Crystal, Symmetry, System, Functional, Remark, Calculated energy gap [eV], measured
monoclinic MgPd₈Au₂, "C2/m, no. 12", -, DFT-HSE06, -, 0.0, -
trigonal LiTlCuF₆, "P-31c, no. 163", -, DFT-HSE06, -, 3.2, -
cubic Ba₂ZrRuO₆, "Fm-3m, no. 225", -, DFT-HSE06, -, 0.9, -
trigonal Sn₄I₇Br, "P3m1, no. 156", -, DFT-HSE06, -, 2.2, -
ZrO2, Pca21, -, HSE06 with spin-orbit coupling, -, 5.5, ZrO2 (P21/c): band gap 5.5 eV
orthorhombic ErNiGe₂, "Immm, no. 71", -, DFT-r2SCAN, 4f levels left out, 0.0, -
chalcopyrite copper gallium ditelluride, "I-42d, no. 122", -, HISS+SOC, -, 1.6, band gap 1.23 eV (chalcopyrite)
Fe2Mo3O12, Pbcn, -, DFT-HSE06, -, 3.9, -
PbGeSbO6, P-31c, -, DFT-HSE06, -, 0.0, -
monoclinic Li₄MnGeO₆, "C2, no. 5", -, DFT-HSE06, -, 4.3, -
ScAsTe3, R3m, -, HSE06+D3, -, 0.8, -
cubic LiRa₂AmO₆, "Fm-3m, no. 225", -, DFT-r2SCAN, -, 0.5, -
tetragonal La₅LuIn₂N₂, "I4/mmm, no. 139", -, WC, -, 0.0, -
In2Ga2AsSb3, Pmm2, -2% biaxial strain in the (100) plane, DFT-HSE06, -, 0.3, -
orthorhombic Ta₃W₅, "Cmmm, no. 65", -, HISS, -, 0.0, -
full-Heusler NbNi₂Sn, -, -, HISS, -, 0.0, "band gap 0 eV (Heusler, a metal, no gap)"
orthorhombic Sn₂SbSe₄, "Fdd2, no. 43", -, DFT-HSE06, -, 0.0, -
Rb2U2PuS6, C2/m, -, DFT-HSE06, -, 0.4, -
monoclinic K₂NaNpCl₆, "P2₁/c, no. 14", -, DFT-HSE06, -, 3.8, -
orthorhombic CdBe₄S₃Te₂, "Imm2, no. 44", -, TPSSh, -, 1.5, -
triclinic Cu₂AgSnP₇, "P-1, no. 2", -, DFT-HSE06, -, 1.1, -
tetragonal TaPd₆Al, "P4/mmm, no. 123", under uniaxial strain of +2% in the [001] direction, HSE12s, -, 0.0, -
tetragonal Ca₂Ni₄GeSb₃, "P-4m2, no. 115", -, DFT-r2SCAN, -, 0.0, -
ScGeAsO6, P312, -, DFT-HSE06, -, 5.5, -
cubic K₃BiTe₃, "P2₁3, no. 198", -, DFT-r2SCAN, -, 1.8, -
hexagonal Fe₃PbSi₂, "P-6m2, no. 187", -, DFT-r2SCAN, -, 0.0, -
In3AlN3P, Cm, "(010) surface, 3.6 Å film", HSEsol, -, 0.0, -
In2TiF6, C2/m, -, DFT-HSE06, -, 2.1, -
trigonal CaMnSe₂, "P3m1, no. 156", -, r²SCAN+rVV10, -, 2.0, -
monoclinic Hf₂ReS₃Se₃, "Cm, no. 8", -, r²SCAN+SOC, -, 0.0, -
triclinic Ag₅Zn₂, "P-1, no. 2", -, r²SCAN-L, -, 0.0, -
RhNiAl2, Pmma, -, r²SCAN+rVV10, -, 0.0, -